Computed values

[PBEsol+DMFT] ZrTiAs2 (No. 160): linear specific heat coefficient γ = 2.992 mJ/(mol K²)
[PBEsol+DMFT] Ta3VC4 (Pm-3m), +0.8% uniaxial strain along [001]: linear specific heat coefficient γ = 9.784 mJ/(mol K²)
[PBEsol+DMFT at 600 K with a fixed double counting] Co3NiCu6 (No. 160): magnetic-ion character at the poorer band edge in DMFT, set to 0 if gapless or if a wide band determines the gap = 0.00 %, electronic heat capacity coefficient by DMFT = 70 mJ/(mol K²)
[PBEsol+DMFT] Co12Ag3Pd (No. 187): linear specific heat coefficient γ = 294.2 mJ/(mol K²)
[r2SCAN] Ti6Pd5Au (Immm): ΔE_hull = 21 meV/atom, cohesive energy = 4.86 eV atom⁻¹, DOS at the Fermi level = 0.78 per eV per atom, unrenormalised electronic heat capacity coefficient = 22.0 mJ/(mol K²), calculated density = 8.99 g/cm3, energy of formation including the spin-orbit interaction = -0.536 eV atom⁻¹
[PBEsol+DMFT] NbRuRhCu (Pmmm): linear specific heat coefficient γ = 12.660 mJ/(mol K²)
[r2SCAN] Ti6Rh5Zn (No. 12): ΔE_hull = 45 meV/atom, cohesive energy = 5.44 eV atom⁻¹, DOS at the Fermi level = 0.67 per eV per atom, unrenormalised electronic heat capacity coefficient = 19.1 mJ/(mol K²), calculated density = 8.07 g/cm3
[r2SCAN] TiNi4Cu3 (I4/mmm): ΔE_hull = 93 meV/atom, cohesive energy = 4.51 eV atom⁻¹, DOS at the Fermi level = 0.63 per eV per atom, unrenormalised electronic heat capacity coefficient = 11.84 mJ/(mol K²), calculated density = 8.67 g/cm3
[r2SCAN] YRh3As2 (C2/m): ΔE_hull = 1 meV/atom, cohesive energy = 5.30 eV atom⁻¹, DOS at the Fermi level = 0.28 per eV per atom, unrenormalised electronic heat capacity coefficient = 4.02 mJ/(mol K²), calculated density = 9.08 g/cm3
[PBEsol+DMFT] Sc4TiIn5 (No. 123), (101) surface, film thickness 9.3 Å: linear specific heat coefficient γ = 29.83 mJ/(mol K²)
[r2SCAN] BaSr2RuO5 (No. 71): ΔE_hull = 0.0 meV/atom, cohesive energy = 5.38 eV atom⁻¹, DOS at the Fermi level = 0.10 per eV per atom, unrenormalised electronic heat capacity coefficient = 2.16 mJ/(mol K²), calculated density = 5.99 g/cm3
[r2SCAN] AgAu2Cd4 (No. 166): ΔE_hull = 0.0 meV/atom, cohesive energy = 2.18 eV atom⁻¹, DOS at the Fermi level = 0.29 per eV per atom, unrenormalised electronic heat capacity coefficient = 4.69 mJ/(mol K²), calculated density = 11.05 g/cm3, energy of formation including the spin-orbit interaction = -0.187 eV atom⁻¹
[r2SCAN] Ca4Al6O12Te (I-43m): S_vib(50 K) = 44 J/(mol K), S_vib(100 K) = 129 J/(mol K), S_vib(200 K) = 299 J/(mol K), S_vib(298 K) = 444 J/(mol K), S_vib(600 K) = 770 J/(mol K), S_vib(1000 K) = 1044 J/(mol K)
[r2SCAN] ZrTi5 (No. 189): ΔE_hull = 43 meV/atom, cohesive energy = 4.81 eV atom⁻¹, DOS at the Fermi level = 0.93 per eV per atom, unrenormalised electronic heat capacity coefficient = 13.20 mJ/(mol K²), calculated density = 4.99 g/cm3
[r2SCAN] Sc4RuAl3 (No. 123): isochoric molar heat capacity at 50 K = 32.0 J/(mol K), isochoric molar heat capacity at 100 K = 98.4 J/(mol K), isochoric molar heat capacity at 200 K = 161.6 J/(mol K), isochoric molar heat capacity at 298 K = 180.8 J/(mol K), isochoric molar heat capacity at 600 K = 194.4 J/(mol K), isochoric molar heat capacity at 1000 K = 197.6 J/(mol K)
[r2SCAN] double perovskite Ba2InNbO6: isochoric molar heat capacity at 50 K = 46 J/(mol K), isochoric molar heat capacity at 100 K = 107 J/(mol K), isochoric molar heat capacity at 200 K = 175 J/(mol K), isochoric molar heat capacity at 298 K = 206 J/(mol K), isochoric molar heat capacity at 600 K = 236 J/(mol K), isochoric molar heat capacity at 1000 K = 244 J/(mol K)
[PBEsol+DMFT] IrRhZnAl (No. 215) (remark: doubtful: the k-mesh, or the interpolation on it, may be too coarse): linear specific heat coefficient γ = 2.384 mJ/(mol K²)
[PBEsol+DMFT] MgRuO4 (P2/c): linear specific heat coefficient γ = 13.416 mJ/(mol K²)
[r2SCAN] Sr2MgAg16 (No. 160): ΔE_hull = 16 meV/atom, cohesive energy = 2.82 eV atom⁻¹, DOS at the Fermi level = 0.33 per eV per atom, unrenormalised electronic heat capacity coefficient = 14.8 mJ/(mol K²), calculated density = 8.36 g/cm3
[r2SCAN] Zr4Re2N (No. 227): ΔE_hull = 68 meV/atom, cohesive energy = 6.82 eV atom⁻¹, DOS at the Fermi level = 0.62 per eV per atom, unrenormalised electronic heat capacity coefficient = 10.22 mJ/(mol K²), calculated density = 10.42 g/cm3, energy of formation including the spin-orbit interaction = -0.719 eV atom⁻¹
[PBEsol+DMFT] Ti3WCN2 (No. 44): linear specific heat coefficient γ = 7.735 mJ/(mol K²)
[r2SCAN, quasi-harmonic to first order, at constant pressure, with the electrons' part, if any] NaGe3P3 (No. 26): heat capacity at constant pressure at 300 K (r2SCAN) = 158.2 J/(mol K)
[PBEsol+DMFT] Ta2NbB4 (Immm): linear specific heat coefficient γ = 4.480 mJ/(mol K²)
[r2SCAN] Sr2InN2 (No. 64): ΔE_hull = 88 meV/atom, cohesive energy = 3.69 eV atom⁻¹, DOS at the Fermi level = 0.38 per eV per atom, unrenormalised electronic heat capacity coefficient = 4.50 mJ/(mol K²), calculated density = 5.18 g/cm3
[r2SCAN] La6CoGa3 (No. 14): ΔE_hull = 100 meV/atom, cohesive energy = 4.04 eV atom⁻¹, DOS at the Fermi level = 0.97 per eV per atom, unrenormalised electronic heat capacity coefficient = 23.0 mJ/(mol K²), calculated density = 6.55 g/cm3
[r2SCAN+U] Cs7Np3O6Cl12 (No. 220): ΔE_hull = 0.0 meV/atom, DOS at the Fermi level = 0.54 per eV per atom, unrenormalised electronic heat capacity coefficient = 35.6 mJ/(mol K²), calculated density = 4.15 g/cm3
[r2SCAN+rVV10] SmBi (Fm-3m) (remark: 4f levels left out): DOS at the Fermi level = 0.12 per eV per atom, unrenormalised electronic heat capacity coefficient = 0.56 mJ/(mol K²), calculated density = 9.16 g/cm3, total DOS at the Fermi energy calculated with SOC = 0.16 per eV per atom
[r2SCAN] CaGeSeO6 (P-31c): S_vib(50 K) = 6.3 J/(mol K), S_vib(100 K) = 27.9 J/(mol K), S_vib(200 K) = 83.7 J/(mol K), S_vib(298 K) = 138.6 J/(mol K), S_vib(600 K) = 266.4 J/(mol K), S_vib(1000 K) = 373.5 J/(mol K)
[PBEsol+DMFT] BaCo2Sn2 (No. 139), in the BaIr2Sn2 lattice: linear specific heat coefficient γ = 22.295 mJ/(mol K²)
[r2SCAN+U] Lu2V2O7 (No. 1): isochoric molar heat capacity at 50 K = 37 J/(mol K), isochoric molar heat capacity at 100 K = 92 J/(mol K), isochoric molar heat capacity at 200 K = 169 J/(mol K), isochoric molar heat capacity at 298 K = 210 J/(mol K), isochoric molar heat capacity at 600 K = 254 J/(mol K), isochoric molar heat capacity at 1000 K = 266 J/(mol K)
[r2SCAN] Rb2LaF6 (No. 189): ΔE_hull = 68 meV/atom, cohesive energy = 4.47 eV atom⁻¹, DOS at the Fermi level = 1.03 per eV per atom, unrenormalised electronic heat capacity coefficient = 21.87 mJ/(mol K²), calculated density = 4.38 g/cm3
[r2SCAN] MnP-type NiSi (Pnma): S_vib(50 K) = 1.4 J/(mol K), S_vib(100 K) = 9.2 J/(mol K), S_vib(200 K) = 28.8 J/(mol K), S_vib(298 K) = 45.0 J/(mol K), S_vib(600 K) = 77.2 J/(mol K), S_vib(1000 K) = 102.0 J/(mol K); vs expt.: standard entropy 47.58 J/(mol K) (298.15 K, adiabatic calorimetry)